{"compound": "HgCuKF6", "space_group": "#149", "method": "DFT-r2SCAN", "electrons per atom (filled shells, K 3p)": 6.0, "band centre from the valence band top (filled shells, K 3p) [eV]": -9.79, "electrons per atom (filled shells, Cu 3d)": 8.7, "band centre from the valence band top (filled shells, Cu 3d) [eV]": -3.33, "electrons per atom (filled shells, Hg 5d)": 9.9, "band centre from the valence band top (filled shells, Hg 5d) [eV]": -3.55}
{"compound": "silver diphosphide (AgP2)", "space_group": "#14", "system": "hole transport", "method": "r²SCAN + SOC", "remark": "The undoped crystal's own electrons and holes change the coefficient by 10 μV/K or more up to 10¹⁸ per cm³ at 900 K, and the second set's often at heavier doping and lower temperature too. Those values hang on the gap, and on giving electrons and holes the same relaxation time. r2SCAN usually makes a gap too narrow. HSE06 gives these bands a gap of 1.23 eV", "highest power factor over relaxation time (300 K) [×10¹⁰ W/(m K² s)]": 9.4, "highest power factor over relaxation time (600 K) [×10¹⁰ W/(m K² s)]": 29, "highest power factor over relaxation time (900 K) [×10¹⁰ W/(m K² s)]": 49}
{"compound": "PdCaTe", "space_group": "#194", "method": "DFT-r2SCAN", "remark": "has imaginary modes; without LO-TO splitting", "highest zone-center phonon frequency [cm-1]": 225}
{"compound": "AgCu5Ge5BO18", "space_group": "P1", "method": "r²SCAN+U", "volume [Å³/atom]": 16.4}
{"compound": "Mo2RuSe4", "space_group": "#2", "method": "r²SCAN + SOC", "remark": "The undoped crystal's own electrons and holes change the coefficient by 10 μV/K or more up to 10¹⁸ per cm³ at 600 K and up to 10¹⁹ at 900 K, and the second set's often at heavier doping and lower temperature too. Those values, of which some even have their sign reversed, hang on the gap, and on giving electrons and holes the same relaxation time. r2SCAN usually makes a gap too narrow. HSE06 gives these bands a gap of 0.85 eV", "undoped Seebeck coefficient with scattering by density of states (300 K) [μV/K]": 21, "undoped Seebeck coefficient with scattering by density of states (600 K) [μV/K]": 30, "undoped Seebeck coefficient with scattering by density of states (900 K) [μV/K]": 11}
{"compound": "RhYCa2O6", "space_group": "#14", "method": "DFT-r2SCAN", "states at the Fermi level [per eV per atom]": 0.38}
{"compound": "aragonite-type strontium carbonate", "system": "substitutional La on the Sr site, at the defect's most favorable μ limit", "method": "r²SCAN with HSE06 band edges", "formation energy with Fermi level at valence band top (charge +1) [eV]": -3.10, "formation energy with Fermi level at valence band top (charge 0) [eV]": 2.23, "formation energy with Fermi level at valence band top (charge -1) [eV]": 6.06}
{"compound": "LaRhAuGa2", "space_group": "P4/nmm", "method": "DFT-r2SCAN", "resistivity times mean free path along worst axis [×10⁻¹⁶ Ω m²]": 21.5}
{"compound": "Al2RhBa", "space_group": "#63", "method": "DFT-r2SCAN", "width of hyperbolic range [eV]": 0.00, "mean interband ε2 from 800 to 2500 nm": 34}
{"compound": "Mg4SbAs7", "space_group": "#1", "method": "DFT-r2SCAN", "mean electronic relative permittivity": 8.207, "long-wavelength refractive index (mean over directions)": 2.865}
{"compound": "C2H5NO2", "space_group": "#144", "system": "at 4 GPa", "experiment": "C2H5NO2 (P31) at ambient pressure: a = 6.982, c = 5.475 Å (100 K, diffraction)", "method": "HSE06+D3", "lattice constant a [Å]": 6.689, "lattice constant c [Å]": 5.341, "density [g/cm³]": 1.807, "mean distance to the nearest neighbour [Å]": 1.116, "shortest distance from H to another atom [Å]": 1.032}
{"compound": "GaAgGe2Se6", "space_group": "#9", "method": "r²SCAN+rVV10", "elastic constant (C46) [GPa]": 0.1}
{"compound": "Sr2CuO3", "space_group": "Immm", "system": "+1% uniaxial strain along [001]", "experiment": "unstrained Sr2CuO3 (single-chain cuprate, Immm): band gap 1.5 eV", "method": "HISS", "calculated band gap [eV]": 0.00}
{"compound": "Mn2ZnTe4", "space_group": "#141", "system": "substitutional Cd on the Zn site, site fraction 1/4", "method": "BLYP", "remark": "doubtful: it includes the strain energy of another functional's geometry", "substitution energy [eV]": -0.10}
{"compound": "TlNpSnBr6", "space_group": "P-31c", "method": "DFT-HSE06", "calculated least direct gap [eV]": 3.34}
{"compound": "Rh6MgSb4", "space_group": "#187", "method": "DFT-r2SCAN", "interband ε2 (3 eV)": 14, "interband ε2 (5 eV)": 7.9}
{"compound": "MnFeSi2O6", "space_group": "C2/c", "experiment": "MnFeSi2O6 (pyroxmangite, P-1): density 3.817 g/cm³ (298 K, X-ray)", "method": "r²SCAN+U", "energy above hull [meV/atom]": 3, "density [g/cm³]": 3.80}
{"compound": "Hf2PbSrO6", "space_group": "#44", "system": "neutral O vacancy (site 2 of 3), pure-element reservoirs, 30-atom supercell", "method": "SCAN", "remark": "doubtful: it includes the strain energy of another functional's geometry", "formation energy [eV]": 6.27}
{"compound": "CuPdMgGe", "space_group": "#216", "method": "DFT-r2SCAN", "electrons per atom (filled shells, Ge 4p)": 3.5, "band centre from the Fermi level (filled shells, Ge 4p) [eV]": -3.85}
{"compound": "SnZn2Se4", "space_group": "#82", "system": "Se on the Zn site, 2c position, (x, y, z) = (0, 0.5, 0.25)", "method": "r²SCAN+rVV10 with HSE06 band edges", "unpaired electrons (charge +2)": 0.00, "unpaired electrons (charge +1)": 1, "unpaired electrons (charge 0)": 0.00, "unpaired electrons (charge -1)": 1, "unpaired electrons (charge -2)": 0.00}
{"compound": "NpScNdO6", "space_group": "#163", "method": "DFT-r2SCAN", "distance to the next valence band of its spin [eV]": 0.00, "distance to the valence top of the other spin [eV]": 0.67}
{"compound": "InAuPr", "space_group": "#189", "method": "DFT-r2SCAN", "plasma energy [eV]": 3.1, "root mean square Fermi speed [×10⁶ m/s]": 0.43, "coupling weighted logarithmic mean phonon energy [meV]": 8.3, "coupling weighted root mean square phonon energy [meV]": 10, "lambda times mean square phonon energy [meV²]": 37, "phonon energy below which half of lambda lies [meV]": 8.9}
{"compound": "CaLa3Co8P8", "space_group": "P4/mmm", "method": "DFT-r2SCAN", "states at the Fermi level per eV per atom of its element (Ca 3d)": 0.28, "states at the Fermi level per eV per atom of its element (La 5d)": 0.63, "states at the Fermi level per eV per atom of its element (La 4f)": 0.11, "states at the Fermi level per eV per atom of its element (Co 3d)": 0.63, "states at the Fermi level per eV per atom of its element (P 3p)": 0.26}
{"compound": "barium trisulfide (BaS3)", "space_group": "#18", "system": "at T = 300 K", "method": "r²SCAN+rVV10", "lattice thermal conductivity (a) [W/(m K)]": 0.99, "lattice thermal conductivity (b) [W/(m K)]": 0.95, "lattice thermal conductivity (c) [W/(m K)]": 0.98}